Q: What does DFT-r2SCAN give for trigonal Fr₃AmSb₂O₆ (space group #164)?
A: The modulus of the oxygen nuclear quadrupole coupling e²Qq/h is 5.27 MHz and the O NQR frequency ν_NQR (highest line) is 1.58 MHz.

In the lab, SrSO4 (Pnma) shows a quadrupole coupling of 1.31 MHz (for S, for ³³S, by solid-state NMR).
Q: What does DFT-r2SCAN give for orthorhombic SrSO₄ (space group #63)?
A: The modulus of the sulfur nuclear quadrupole coupling e²Qq/h is 0.580 MHz and the S NQR frequency ν_NQR (highest line) is 0.290 MHz.

Task: estimate the r2SCAN+rVV10 result for monoclinic CrMo₂Te₆ (space group #12).
Answer: modulus of the molybdenum nuclear quadrupole coupling e²Qq/h 4.51 MHz and Mo NQR frequency ν_NQR (highest line) 1.29 MHz

Task: estimate the r2SCAN+rVV10 result for SrCaAg2Br6 (space group R3).
Answer: modulus of the calcium nuclear quadrupole coupling e²Qq/h 0.077 MHz and Ca NQR frequency ν_NQR (highest line) 0.016 MHz

Q: What does r2SCAN+rVV10 give for monoclinic C₁₆H₁₄Br₂CuN₂O₄ (space group #15)?
A: The modulus of the copper nuclear quadrupole coupling e²Qq/h is 26.2 MHz, the Cu NQR frequency ν_NQR (highest line) is 14.5 MHz, the EFG tensor eigenvalue Vzz for Br is 74.0 ×10²¹ V/m², the asymmetry parameter of the electric field gradient at Br is 0.07, the modulus of the bromine nuclear quadrupole coupling e²Qq/h is 552 MHz and the Br NQR frequency ν_NQR (highest line) is 276 MHz.

Task: estimate the r2SCAN+rVV10 result for monoclinic CrTaS₄ (space group #10).
Answer: modulus of the tantalum nuclear quadrupole coupling e²Qq/h 1043 MHz and Ta NQR frequency ν_NQR (highest line) 205 MHz

Task: estimate the r2SCAN+U result for rhombohedral CaMnIn₄O₈ (space group #160).
Answer: modulus of the manganese nuclear quadrupole coupling e²Qq/h 9.00 MHz and Mn NQR frequency ν_NQR (highest line) 2.69 MHz

Q: What does r2SCAN+rVV10 give for tetragonal Ba₂Ca₂P₂S (space group #139)?
A: The modulus of the calcium nuclear quadrupole coupling e²Qq/h is 6.16 MHz, the Ca NQR frequency ν_NQR (highest line) is 1.31 MHz, the EFG tensor eigenvalue Vzz for P is -3.12 ×10²¹ V/m², the asymmetry parameter of the electric field gradient at P is 0.00, the EFG tensor eigenvalue Vzz for S is 2.20 ×10²¹ V/m² and the asymmetry parameter of the electric field gradient at S is 0.00.

Q: What does DFT-r2SCAN give for SrPdZn (space group P63/mmc)?
A: The modulus of the palladium nuclear quadrupole coupling e²Qq/h is 82.3 MHz, the Pd NQR frequency ν_NQR (highest line) is 24.7 MHz, the EFG tensor eigenvalue Vzz for Zn is 7.64 ×10²¹ V/m², the asymmetry parameter of the electric field gradient at Zn is 0.00, the modulus of the zinc nuclear quadrupole coupling e²Qq/h is 22.5 MHz and the Zn NQR frequency ν_NQR (highest line) is 6.76 MHz.

Task: estimate the r2SCAN+rVV10 result for monoclinic C₂₁H₁₇NO (space group #7).
Answer: modulus of the nitrogen nuclear quadrupole coupling e²Qq/h 4.34 MHz and N NQR frequency ν_NQR (highest line) 3.43 MHz

Q: What does r2SCAN+rVV10 give for orthorhombic TlAg₂AsSe₄ (space group #23)?
A: The modulus of the arsenic nuclear quadrupole coupling e²Qq/h is 7.48 MHz, the As NQR frequency ν_NQR (highest line) is 3.89 MHz, the EFG tensor eigenvalue Vzz for Se is 45.8 ×10²¹ V/m² and the asymmetry parameter of the electric field gradient at Se is 0.37.

Task: estimate the r2SCAN+rVV10 result for tetragonal K₂GaI₅ (space group #107).
Answer: modulus of the gallium nuclear quadrupole coupling e²Qq/h 5.00 MHz and Ga NQR frequency ν_NQR (highest line) 2.50 MHz

Q: What does DFT-r2SCAN give for La2Ni4BiSb3 (space group P-4m2)?
A: The modulus of the bismuth nuclear quadrupole coupling e²Qq/h is 498 MHz and the Bi NQR frequency ν_NQR (highest line) is 83.0 MHz.

Task: estimate the DFT-r2SCAN result for tetragonal MgIr₂B₂ (space group #139).
Answer: modulus of the boron nuclear quadrupole coupling e²Qq/h 0.727 MHz and B NQR frequency ν_NQR (highest line) 0.364 MHz

Task: estimate the DFT-r2SCAN result for tetragonal SrGa₂Sn₂ (space group #139).
Answer: modulus of the gallium nuclear quadrupole coupling e²Qq/h 22.8 MHz, Ga NQR frequency ν_NQR (highest line) 11.4 MHz, EFG tensor eigenvalue Vzz for Sn -16.9 ×10²¹ V/m² and asymmetry parameter of the electric field gradient at Sn 0.00

Q: What does DFT-r2SCAN give for BaNi6Ga12 (space group R-3m)?
A: The modulus of the nickel nuclear quadrupole coupling e²Qq/h is 4.23 MHz and the Ni NQR frequency ν_NQR (highest line) is 2.29 MHz.

Task: estimate the r2SCAN+U+rVV10 result for trigonal Rb₃NaCo₂Cl₈ (space group #164).
Answer: modulus of the cobalt nuclear quadrupole coupling e²Qq/h 8.67 MHz and Co NQR frequency ν_NQR (highest line) 1.86 MHz

Task: estimate the DFT-r2SCAN result for tetragonal MgHf₂Ir₃ (space group #123).
Answer: modulus of the hafnium nuclear quadrupole coupling e²Qq/h 88.6 MHz and Hf NQR frequency ν_NQR (highest line) 19.0 MHz

Q: What does DFT-r2SCAN give for AcMnIO6 (space group P312)?
A: The modulus of the oxygen nuclear quadrupole coupling e²Qq/h is 8.57 MHz and the O NQR frequency ν_NQR (highest line) is 2.55 MHz.

Q: What does r2SCAN+rVV10 give for hexagonal RbLaSe₂ (space group #194)?
A: The modulus of the lanthanum nuclear quadrupole coupling e²Qq/h is 20.9 MHz, the La NQR frequency ν_NQR (highest line) is 4.47 MHz, the EFG tensor eigenvalue Vzz for Se is 0.43 ×10²¹ V/m² and the asymmetry parameter of the electric field gradient at Se is 0.00.

Q: What does r2SCAN+rVV10 give for trigonal CsSnSbI₆ (space group #149)?
A: The modulus of the iodine nuclear quadrupole coupling e²Qq/h is 507 MHz and the I NQR frequency ν_NQR (highest line) is 134 MHz.

Q: What does r2SCAN+U give for YNi3Co4O12 (space group Im-3)?
A: The modulus of the oxygen nuclear quadrupole coupling e²Qq/h is 6.94 MHz and the O NQR frequency ν_NQR (highest line) is 2.08 MHz.

Q: What does DFT-r2SCAN give for trigonal Ba₃SrSb₂O₉ (space group #164)?
A: The modulus of the antimony nuclear quadrupole coupling e²Qq/h is 110 MHz and the Sb NQR frequency ν_NQR (highest line) is 33.1 MHz.

Task: estimate the r2SCAN+rVV10 result for orthorhombic RbMnScSe₃ (space group #63).
Answer: modulus of the manganese nuclear quadrupole coupling e²Qq/h 21.6 MHz, Mn NQR frequency ν_NQR (highest line) 6.47 MHz, EFG tensor eigenvalue Vzz for Sc 1.79 ×10²¹ V/m², asymmetry parameter of the electric field gradient at Sc 0.25, modulus of the scandium nuclear quadrupole coupling e²Qq/h 9.53 MHz and Sc NQR frequency ν_NQR (highest line) 2.03 MHz